Simulation summary

Crystal  Symmetry  expt.  Method  Remark  Result
monoclinic MgMnGe₂O₆  C2/c, monoclinic  -  r2SCAN+U  -  largest atomic moment 4.21 μB; magnetisation 0.00 T; lead of parallel spins over the best other order -15 meV per magnetic atom
tetragonal MnTi₄N₅  I4/mmm, tetragonal  -  DFT-r2SCAN  -  largest atomic moment 3.41 μB; magnetisation 0.00 T; size of the spin polarisation at Fermi level 0.0 %; lead of parallel spins over the best other order -75 meV per magnetic atom
hexagonal Fe₃GaAs  P6̄m2, hexagonal  -  DFT-PBE  -  largest atomic moment 2.30 μB; magnetisation 1.05 T; size of the spin polarisation at Fermi level 33 %; lead of parallel spins over the best other order 67 meV per magnetic atom
tetragonal Na₂FeSiSe₄  I4̄, tetragonal  -  DFT-r2SCAN  -  largest atomic moment 3.34 μB; magnetisation 0.00 T; lead of parallel spins over the best other order -2 meV per magnetic atom
Cr2VO6  C2/m  -  r2SCAN+U  -  largest atomic moment 2.14 μB; magnetisation 0.67 T; size of the spin polarisation at Fermi level 100 %; lead of parallel spins over the best other order 19 meV per magnetic atom
rhombohedral MnTi(BO₃)₂  R3̄, rhombohedral  -  r2SCAN+U  the magnetic order is undecided  largest atomic moment 4.31 μB; magnetisation 0.00 T; lead of parallel spins over the best other order 0.0 meV per magnetic atom
GaMoO(AsO4)2  P4cc  -  r2SCAN+U  -  largest atomic moment 0.42 μB; magnetisation 0.00 T; lead of parallel spins over the best other order -1 meV per magnetic atom
ThUIr2Ge4  Immm  -  DFT-PBE  -  largest atomic moment 2.24 μB; magnetisation 0.00 T; size of the spin polarisation at Fermi level 0.0 %; lead of parallel spins over the best other order -48 meV per magnetic atom
cochromite (CoCr₂O₄)  -  saturation moment per atom = 0.01143 μB (normal cubic spinel, single crystal, magnetometry)  r2SCAN+U  -  largest atomic moment 2.48 μB; magnetisation 0.48 T; lead of parallel spins over the best other order -50 meV per magnetic atom
monoclinic Ag₃Cr₂F₁₂  C2/m, monoclinic  -  r2SCAN+U  -  largest atomic moment 2.22 μB; magnetisation 0.10 T; lead of parallel spins over the best other order 20 meV per magnetic atom
orthorhombic Cr₅O₁₂  Fmm2, orthorhombic  -  r2SCAN+rVV10  -  largest atomic moment 2.13 μB; magnetisation 0.00 T; lead of parallel spins over the best other order -6 meV per magnetic atom
trigonal KFeTeO₆  P312, trigonal  -  r2SCAN+rVV10  -  largest atomic moment 2.32 μB; magnetisation 0.00 T; lead of parallel spins over the best other order -8 meV per magnetic atom